DFT (r2SCAN) run on VMnRu2 [P4/mmm] finished: size of the Mn NMR quadrupolar coupling C_Q = 2.08 MHz, highest-frequency Mn NQR line = 0.625 MHz, electric field gradient V_zz at Ru = -2.46 ×10²¹ V/m², EFG asymmetry parameter η at the Ru site = 0.65, size of the Ru NMR quadrupolar coupling C_Q = 27.4 MHz, highest-frequency Ru NQR line = 7.67 MHz
r2SCAN shifted to the HSE06 gap run on Lu3(SeO3)4F [P63] finished: energy at which direct absorption first reaches 1 per micrometre = 6.29 eV, calculated blueshift of the absorption onset from the bandgap = 0.05 eV, energy at which direct absorption first reaches 10 per micrometre = 6.35 eV, α at 589 nm (direct transitions only) = 0.00 per μm, theoretical maximum power conversion efficiency of a 0.5 μm thick solar cell from direct absorption = 0.0 %
DFT-PBEsol run on BaSr2CaS4 [Cmmm] finished: volume per atom = 27 Å3/atom
DFT (r2SCAN) run on CoTaMo4 [Cmmm] finished: formation energy from the elements = 0.1 eV/atom
DFT (r2SCAN) run on AgZn4Ga [F-43m] finished: ε′(633 nm) = -32, imaginary permittivity ε″ at 633 nm = 34
DFT-PBE run on hcp Hf [P63/mmc] finished: K_0 = 107 GPa [expt.: bulk modulus 109 GPa (hcp)]
DFT (r2SCAN) run on Mo3S4 [R-3], (11-20) surface, ending in S over MoS finished: mean in-plane tensile surface stress = 0.1 N/m
r2SCAN+D3(BJ) run on 15R-SiC, -0.8% biaxial strain parallel to (11-20) finished: elastic strain energy = 2.417 meV per atom, mean in-plane stress σ_∥ (positive = tensile) = -4.779 GPa
DFT (r2SCAN) run on MgZrCo2Ni2 [Imm2], superlattice period 1 + 1 (remark: doubtful) finished: formation energy from the elements = -0.2 eV/atom
DFT (r2SCAN) run on MgSi23 [Pm-3n] finished: Mg root mean square displacement (1D RMSD) at 0 K = 0.091 Å, Si root mean square displacement (1D RMSD) at 0 K = 0.049 Å
MS0 run on Mg2HfPb [P4/mmm], +2.25% shear strain between [100] and [001] finished: calculated energy gap = 0.0 eV
optB88-vdW run on Rh5Fe [P4/mmm] (remark: not the ground state) finished: DOS near E_F (about ±0.2 eV) = 1.278 states/eV per atom, spin polarization near the Fermi level = 3.50 %, maximum atom-resolved spin moment = 2.485 μB
hybrid DFT (HSE06) run on MoO3-II [P21/m], Sn atom occupying a Mo lattice site, 1 of 8 replaced finished: calculated largest spacing between adjacent energy levels near the Fermi level = 2.387 eV, calculated E_gap (HOMO-LUMO) = 2.387 eV, cell spin magnetic moment = 2 μB, maximum atom-resolved spin moment = 0.862 μB [expt.: undoped MoO3 (orthorhombic alpha-MoO3, Pnma): band gap 3.2 eV]
DFT-PBEsol run on Co6Ga5Al [Cmmm] finished: formation energy from the elements = -0.4 eV/atom
DFT (r2SCAN) run on NaPtF6 [R-3] finished: cohesive energy E_c including the spin-orbit interaction = 3.35 eV/atom
r2SCAN+rVV10 with HSE06 band edges run on tetragonal barium titanate (100)/cubic cadmium sulfide (110) finished: VBM of BaTiO3 relative to CdS = -1.43 eV, CBM of BaTiO3 relative to CdS = -0.259 eV
DFT (r2SCAN) run on BeGeP2 [P-4m2] finished: K_0 = 93 GPa
r2SCAN+rVV10 run on SiC6N4H8F6 [Cmmm] finished: formation energy from the elements = -1.0 eV/atom
r2SCAN+rVV10 run on glassy Ge29Sb27Se16S28 (at.%) (remark: a learned potential made the glass) finished: density = 4.596 g/cm^3, Young's modulus (Y) = 28.567 GPa, CN_avg = 2.890, mean bond length = 2.516 Å, E_form = -0.104 eV/atom
DD-RSH-CAM run on B1 KF, -1.6% biaxial strain parallel to (111) finished: calculated lowest direct bandgap = 12.55 eV [expt.: unstrained KF (Fm-3m): band gap 11.0 eV]
r2SCAN+SOC run on BiSe2 [C2/m], electron carriers (remark: The undoped crystal's own electrons and holes change the coefficient by 10 μV/K or more up to 10¹⁸ per cm³ at 600 K and up to 10¹⁹ at 900 K, and the second set's often at heavier doping and lower temperature too. Those values hang on the gap, and on giving electrons and holes the same relaxation time. r2SCAN usually makes a gap too narrow. HSE06 gives these bands a gap of 0.70 eV) finished: S (600 K, doping 1e+18 cm⁻³) = -425 uV/K, S (600 K, doping 1e+19 cm⁻³) = -298 uV/K, S (600 K, doping 1e+20 cm⁻³) = -173 uV/K, S (600 K, doping 1e+21 cm⁻³) = -59 uV/K
DFT (r2SCAN) run on Ag5(PO4)Se [P4/nmm] finished: electric field gradient V_zz at Se = 7.35 ×10²¹ V/m², EFG asymmetry parameter η at the Se site = 0.00
DD-r2SCANH run on AgHS [C2/m], Se atom occupying a S lattice site, 1 of 16 replaced finished: calculated largest spacing between adjacent energy levels near the Fermi level = 1.957 eV, calculated E_gap (HOMO-LUMO) = 1.957 eV
DFT (r2SCAN) run on Pr2SiO4(CN2) [P-1] finished: Fröhlich polaron constant α of conduction electrons = 3.62, electron polaron binding energy = 205 meV, electron polaron effective mass = 3.0 m_0, α_h = 4.62, polaron binding energy for holes = 263 meV, average ħω_LO = 54 meV
an optimally tuned hybrid with spin-orbit coupling run on Cu2MgSiTe4 [I-42m] finished: calculated energy gap = 1.6 eV
DFT (r2SCAN) run on SrRh2Zn3 [Cmcm] finished: mean atoms-in-molecules (AIM) charge on Sr = 1.39 e, mean atoms-in-molecules (AIM) charge on Rh = -0.83 e, mean atoms-in-molecules (AIM) charge on Zn = 0.09 e
r2SCAN+rVV10 with HSE06 band edges run on Sb2TeSe2 [R-3m], missing Te atom, in the growth regime where the defect forms most readily (remark: further charges may be stable) finished: charge-state +2 formation energy (E_F at the VB maximum) = 0.36 eV, charge-state 0 formation energy (E_F at the VB maximum) = 1.06 eV
r2SCAN shifted to the HSE06 gap run on Ho2Si4CN6 [P21/c] finished: refractive index at 589 nm for light polarized along b = 2.26, refractive index at 589 nm approximately along c* = 2.27, n (λ = 589 nm, E at 4° to a) = 2.28
r2SCAN with HSE06 band edges run on BaMo4O8(PO4)2 [I-42m], Fe atom occupying a Mo lattice site, in the growth regime where the defect forms most readily (remark: further charges may be stable) finished: charge-state 0 formation energy (E_F at the VB maximum) = 2.54 eV, charge-state -1 formation energy (E_F at the VB maximum) = 3.74 eV
r2SCAN+SOC run on OI-HfO2, electron carriers finished: peak thermoelectric power factor per relaxation time at room temperature = 16 ×10¹⁰ W/(m K² s), peak thermoelectric power factor per relaxation time at 600 K = 34 ×10¹⁰ W/(m K² s), peak thermoelectric power factor per relaxation time at 900 K = 46 ×10¹⁰ W/(m K² s)
DFT (r2SCAN) run on La3NiPd2Sn3 [P-62m] finished: electric field gradient V_zz at La = -2.71 ×10²¹ V/m², EFG asymmetry parameter η at the La site = 0.66, size of the La NMR quadrupolar coupling C_Q = 13.5 MHz, highest-frequency La NQR line = 2.76 MHz, electric field gradient V_zz at Ni = 3.08 ×10²¹ V/m², EFG asymmetry parameter η at the Ni site = 0.00
hybrid DFT (HSE06) run on Y2ScAlN4 [R3m] finished: calculated energy gap = 1.2 eV